DFT results

We ran r²SCAN+U on LiVSi2O6 (P21/c) and found that its maximum local spin magnetic moment μ_spin within a sphere is 1.50 μB and its energy of the most stable non-altermagnetic spin configuration with respect to the most stable altermagnetic one is -0.6 meV per magnetic atom.
When monoclinic rhenium dioxide (P21/c, monoclinic) is calculated with r2SCAN, the maximum local spin magnetic moment μ_spin within a sphere is 0.70 μB and the energy of the most stable non-altermagnetic spin configuration with respect to the most stable altermagnetic one is -36 meV per magnetic atom.
When CuMnNa2O4 (P2/m, monoclinic) is calculated with r²SCAN+U, the maximum local spin magnetic moment μ_spin within a sphere is 3.27 μB.
We ran r2SCAN on ordered Cr3Ga0.5Al0.5 (Pm-3, cubic) and found that its maximum local spin magnetic moment μ_spin within a sphere is 2.94 μB.
We ran r2SCAN on V2NiPd9 (P4/mmm) and found that its maximum local spin magnetic moment μ_spin within a sphere is 1.65 μB.
We ran r2SCAN on YCoAl (Pnma) and found that its maximum local spin magnetic moment μ_spin within a sphere is 0.96 μB.
When AlFeLa2O6 (R-3, rhombohedral) is calculated with r²SCAN+U, the maximum local spin magnetic moment μ_spin within a sphere is 4.00 μB.
When MnS2Sr (Cmcm, orthorhombic) is calculated with r2SCAN, the maximum local spin magnetic moment μ_spin within a sphere is 4.01 μB.
We ran r2SCAN on F2O3Tc2 (P-1, triclinic) and found that its maximum local spin magnetic moment μ_spin within a sphere is 1.30 μB.
When O3TiY (Cc, monoclinic) is calculated with r²SCAN+U, the maximum local spin magnetic moment μ_spin within a sphere is 0.65 μB, the mean spin splitting ⟨ΔEs⟩ of the filled bands (topmost 1 eV) is 0.015 eV, the avg. spin splitting (CBM to CBM + 1 eV) is 0.015 eV and the energy of the most stable non-altermagnetic spin configuration with respect to the most stable altermagnetic one is -0.1 meV per magnetic atom. Experiment gives O3TiY (Pnma) an ordered moment of 0.753 μB (for Ti, the component along the 7.6 Å axis, at 2 K, by neutron diffraction, on a powder).
We ran r²SCAN+U+rVV10 on Tl2WBr4Cl2 (C2/m) and found that its maximum local spin magnetic moment μ_spin within a sphere is 1.25 μB.
We ran r²SCAN+U on Cu3F3O4P (R3, rhombohedral) and found that its maximum local spin magnetic moment μ_spin within a sphere is 0.74 μB.
When Cl6NaPuV (P-31c, trigonal) is calculated with r²SCAN+U, the maximum local spin magnetic moment μ_spin within a sphere is 4.72 μB.
We ran r2SCAN on Mn2Pd5Sn (Pbam, orthorhombic) and found that its maximum local spin magnetic moment μ_spin within a sphere is 4.24 μB and its energy of the most stable non-altermagnetic spin configuration with respect to the most stable altermagnetic one is -5.9 meV per magnetic atom.
When CrMoP (Pnma, orthorhombic) is calculated with r2SCAN, the maximum local spin magnetic moment μ_spin within a sphere is 1.93 μB and the energy of the most stable non-altermagnetic spin configuration with respect to the most stable altermagnetic one is -38 meV per magnetic atom.
We ran r²SCAN+U on F5VY (C2/c, monoclinic) and found that its maximum local spin magnetic moment μ_spin within a sphere is 2.24 μB, its mean spin splitting ⟨ΔEs⟩ of the filled bands (topmost 1 eV) is 0.009 eV, its avg. spin splitting (CBM to CBM + 1 eV) is 0.039 eV and its energy of the most stable non-altermagnetic spin configuration with respect to the most stable altermagnetic one is 0.0 meV per magnetic atom.
We ran r2SCAN on AgBa2O6Ru (Pmmn, orthorhombic) and found that its maximum local spin magnetic moment μ_spin within a sphere is 0.85 μB.
We ran r²SCAN+U+rVV10 on Ti2I3Br3 (P-62m) and found that its maximum local spin magnetic moment μ_spin within a sphere is 0.83 μB and its energy of the most stable non-altermagnetic spin configuration with respect to the most stable altermagnetic one is -0.4 meV per magnetic atom.
We ran r²SCAN+U on FePdTeO6 (C2) and found that its maximum local spin magnetic moment μ_spin within a sphere is 3.55 μB.
When Cr2FeO8Rb (Pnma, orthorhombic) is calculated with r²SCAN+U, the maximum local spin magnetic moment μ_spin within a sphere is 3.99 μB and the energy of the most stable non-altermagnetic spin configuration with respect to the most stable altermagnetic one is -2.5 meV per magnetic atom.
We ran r2SCAN on FeHfKS3 (P21/m, monoclinic) and found that its maximum local spin magnetic moment μ_spin within a sphere is 2.61 μB.